Computed values

compound  space group  system  method  remark  result  lab value
PbZnSnTe3  Imm2  -  r2SCAN  without LO-TO splitting  highest zone-center phonon frequency 130 cm⁻¹  -
(001) Br$_5$Cs$_3$Hg surface  Pnma  Br-terminated, with Cs beneath, from the bulk band edges  r2SCAN+rVV10  -  surface electron affinity 3.32 eV  -
CuInTiSe2S  Cmcm  -  r2SCAN  -  mean Bader charge (Cu) 0.42 e; mean Bader charge (In) 0.78 e; mean Bader charge (Ti) 1.72 e; mean Bader charge (Se) -0.93 e; mean Bader charge (S) -1.06 e  -
Ti2MnC2H  P4/nmm  (111) surface  r2SCAN  -  work function 3.95 eV  -
Zr4O2SbS  P-6m2  +1.5% shear strain between [0001] and [1-100]  r2SCAN+SOC  -  density of states within about 0.2 eV of the Fermi level 0.489 states/eV per atom; energy relative to the unstrained cell 0.863 meV/atom; shear stress 1.142 GPa  -
barium zirconium selenide (BaZrSe$_3$)  I4/mcm  -  MS-PBEl  doubtful: it includes the strain energy of another functional's geometry  formation energy -1.68 eV per atom  -
BiIn$_2$IrO$_8$  Cmmm  (001) plane strained biaxially by +1.6%, remaining dimensions unchanged  r2SCAN  -  largest spin moment on one atom 1.136 μB; energy relative to the unstrained cell 6.289 meV/atom; mean in-plane stress, positive in tension 5.193 GPa  -
BaBi2B4O10  P21/c  (10-2) surface, ending in O over B, from the bulk band edges  r2SCAN  -  surface electron affinity 1.79 eV  -
(110) AgNO$_5$Te surface  Pbcn  Ag-terminated, with 2 O beneath, from the bulk band edges  r2SCAN  -  surface ionization energy 6.40 eV  -
BiSb$_3$Te$_6$  Cm  antimony monovacancy (VSb), 2a site (0.19, 0, 0.4), most favorable growth conditions for the defect  r2SCAN+rVV10 with HSE06 band edges  -  formation energy with Fermi level in mid gap 0.18 eV  -
CaMgSi2O6  C2/c  -  r2SCAN  -  nearest neighbours (Si–O) 1.60 Å; nearest neighbours (Mg–O) 1.96 Å; nearest neighbours (Ca–O) 2.24 Å  -
LaIrRh  Imma  -  HISS  -  calculated band gap 0.00 eV  -
Ti2MnIr2CuAl2  P-4m2  -  r2SCAN  -  states at Fermi level with spin-orbit coupling 0.29 per eV per atom; cohesive energy with spin-orbit coupling 5.30 eV/atom  -
TaNi$_3$(010) [Pmmn]/CuI(110) [F$\bar{4}$3m] Schottky contact  -  -  r2SCAN+rVV10 with HSE06 band edges  this method failed a lab check: a barrier's change between two metals on one substrate  electron barrier 1.43 eV; hole barrier 1.13 eV  -
CsI  Fm-3m  holes  r2SCAN+SOC  -  highest power factor over relaxation time (300 K) 22 ×10¹⁰ W/(m K² s); highest power factor over relaxation time (600 K) 37 ×10¹⁰ W/(m K² s); highest power factor over relaxation time (900 K) 39 ×10¹⁰ W/(m K² s)  -
Al$_5$TaZn$_2$  C2/m  -  r2SCAN  -  calculated band gap with spin-orbit coupling 0.00 eV  -
La$_2$Sc  I4/mmm  -  PET-OMat-S (machine-learned potential)  -  formation energy 0.07 eV per atom  -
Ca2Ga3Si  Cm  -  r2SCAN  -  unscreened plasma energy of free electrons 3.76 eV; least unscreened plasma energy over polarisations 3.20 eV; lowest plasmon 13.55 eV; sunlight absorbed by an opaque piece 44 %; daylight through a 10 nm film 23 %; width of hyperbolic range 0.00 eV  -
AgAuTe4  P2/c  -  vdW-DF2  -  volume 33.8 Å³ per atom  volume = 27.81 Å³/atom (diffraction)
C$_6$H$_6$BrN$_5$  P2$_1$  -  r2SCAN+rVV10  -  electron mass (along a) 3.1 m_e; electron mass (along b) 15 m_e  -
Al(100) [Fm$\bar{3}$m]/CsF(100) [Fm$\bar{3}$m] Schottky contact  -  -  r2SCAN+rVV10 with HSE06 band edges  this method failed a lab check: a barrier's change between two metals on one substrate  electron barrier 2.63 eV; hole barrier 4.72 eV  -
LiNp2MoO8  Cmmm  -  r2SCAN  -  mean electron effective mass 1.50 electron masses  -
LiTbSe2  R-3m  (10-17) surface, ending in half a plane of Li over Se, from the bulk band edges  HSE06  4f levels left out  surface ionization energy 5.47 eV  -
CsFPbTe  P$\bar{6}$m2  -  HSE06  -  calculated band gap 1.48 eV  -
(11$\bar{2}$0) CaCoGa$_4$Ni$_2$ surface  R$\bar{3}$m  10.0 Å thin film  HSE06  -  calculated band gap 0.00 eV  -
MnV$_2$  I4/mmm  -  HSE06  -  lowest optical phonon at the zone centre (negative if imaginary) 251.5 cm⁻¹  -
ordered Hg$_{0.5}$Zn$_{0.5}$Te  Pna2$_1$  temp. 300 K  r2SCAN+rVV10  -  lattice thermal conductivity (a) 0.77 W/(m K); lattice thermal conductivity (b) 0.81 W/(m K); lattice thermal conductivity (c) 0.92 W/(m K)  -
B$_6$HfTa$_4$  Cmmm  -  r2SCAN  -  reflectance (450 nm) 46 %; reflectance (550 nm) 51 %; reflectance (633 nm) 54 %; reflectance (650 nm) 54 %  -
Na$_2$Se$_4$SiZn  I$\bar{4}$  P = 6 GPa  PBEsol  -  calculated band gap 2.02 eV  -
Pb$_2$Rb$_2$Te$_3$  C2/c  -  r2SCAN+rVV10  -  energy above hull 7 meV/atom; cohesive energy 3.00 eV/atom; density 5.68 g/cm³; formation energy with spin-orbit coupling -0.761 eV/atom  -
ordered Hf$_{0.75}$Zr$_{0.25}$C  Pm$\bar{3}$m  -  r2SCAN  -  volume 12.6 Å³ per atom  -
mullite-type Al$_4$Bi$_2$O$_9$  -  -  derived from HSE06, and from the study of self-trapping (r2SCAN, with the carrier's self-interaction removed), with any spin-orbit correction  -  calculated band gap, with any spin-orbit shift, less the depth of the self-trapped hole's level 2.16 eV  -